Calculated properties

r2SCAN+U predicts that calcium manganese oxide (CaMn3O6) in P21/c has a paramagnetic Curie–Weiss temperature of -82 K. r2SCAN gives Y6AgIn3 in P21/m a paramagnetic Curie–Weiss temperature of 180 K. r2SCAN+U gives LiVO(PO4)·2H2O in Cmce a paramagnetic Curie–Weiss temperature of 1.0 K. r2SCAN predicts that strontium silver gallium fluoride (SrAg2GaF8) in P2/m has a paramagnetic Curie–Weiss temperature of 290 K. r2SCAN predicts that CaFeOS in P63mc has a paramagnetic Curie–Weiss temperature of -268 K. r2SCAN gives K2O12RhTe3 in R-3m a paramagnetic Curie–Weiss temperature of -19 K. r2SCAN+U predicts that Ca2TaVO6 in P21/c has a paramagnetic Curie–Weiss temperature of -14 K. r2SCAN predicts that silver indium fluoride (Ag5In2F12) in C2/m has a paramagnetic Curie–Weiss temperature of -0.11 K. r2SCAN+U gives CaCoO6Te in Cc a paramagnetic Curie–Weiss temperature of 5.9 K. r2SCAN gives intermetallic La2Co2Ga in Immm (remark: The state that began with all its spins parallel has lost its moments, and lies 48 meV per spin above this order in r2SCAN, which is far less than parallel spins do in the model. So its spins don't follow the model, and none of these values can be relied on) a paramagnetic Curie–Weiss temperature of -366 K. r2SCAN+U predicts that As4Fe3H2KO16 in C2/c has a paramagnetic Curie–Weiss temperature of -175 K. r2SCAN+U gives La3Mn2O14Sb3 in R-3m a paramagnetic Curie–Weiss temperature of -5.8 K. r2SCAN+rVV10 gives At2V in P-3m1 a paramagnetic Curie–Weiss temperature of 21 K. r2SCAN predicts that iron thiogallate in I-42m has a paramagnetic Curie–Weiss temperature of -90 K. Measurements on FeGa2S4 (P-3m1) find a Curie-Weiss temperature of -160 K (from the magnetic susceptibility). r2SCAN predicts that CrSe2 in P63/mmc has a paramagnetic Curie–Weiss temperature of -936 K. r2SCAN predicts that Fe2V3O8 in Cmc21 has a paramagnetic Curie–Weiss temperature of -554 K. r2SCAN predicts that BaCrIO6 in P312 has a paramagnetic Curie–Weiss temperature of -72 K. r2SCAN+U gives CoCu2O6Se in C2/c a paramagnetic Curie–Weiss temperature of -107 K. r2SCAN predicts that α-IrV (remark: With all its spins parallel, the crystal lies 0.47 meV per spin above this order in r2SCAN, which is far less than in the model. So its spins don't follow the model, and none of these values can be relied on) has a paramagnetic Curie–Weiss temperature of -62 K. r2SCAN+rVV10 gives ordered Cs0.5Rb0.5OsO4 in C2/m a paramagnetic Curie–Weiss temperature of 2.7 K. r2SCAN+U predicts that C2FeKO6 in R-3 has a paramagnetic Curie–Weiss temperature of -90 K. r2SCAN+U+rVV10 gives sodium lead chromium chloride (NaPbCrCl6) in P-31c a paramagnetic Curie–Weiss temperature of 2.4 K. r2SCAN+U+rVV10 predicts that C5H18N2O21Se6V3 in P1 has a paramagnetic Curie–Weiss temperature of 0.84 K. r2SCAN+U predicts that lithium scandium vanadium chloride (LiScVCl6) in P-31c has a paramagnetic Curie–Weiss temperature of 0.17 K. r2SCAN predicts that intermetallic CoZnSn in Cmcm has a paramagnetic Curie–Weiss temperature of -288 K. r2SCAN+U gives barium manganese oxide (Ba2MnO4) in Pna21 a paramagnetic Curie–Weiss temperature of -6.2 K. r2SCAN+U gives radium manganese niobium oxide (Ra3MnNb2O9) in P-3m1 a paramagnetic Curie–Weiss temperature of -19 K. r2SCAN+U predicts that calcium lanthanum molybdenum oxide (CaLa2MoO6) in P21/c has a paramagnetic Curie–Weiss temperature of -4.4 K. r2SCAN gives cesium rubidium ruthenium oxide (Cs2RbRuO4) in C2 a paramagnetic Curie–Weiss temperature of -6.7 K. r2SCAN+U predicts that scandium hafnium vanadium oxide (Sc2HfVO6) in R3 has a paramagnetic Curie–Weiss temperature of -28 K. r2SCAN+U gives O9P2VZn2 in I4cm a paramagnetic Curie–Weiss temperature of -4.5 K. r2SCAN+U gives CrGeO6Sb in P42nm a paramagnetic Curie–Weiss temperature of -11 K.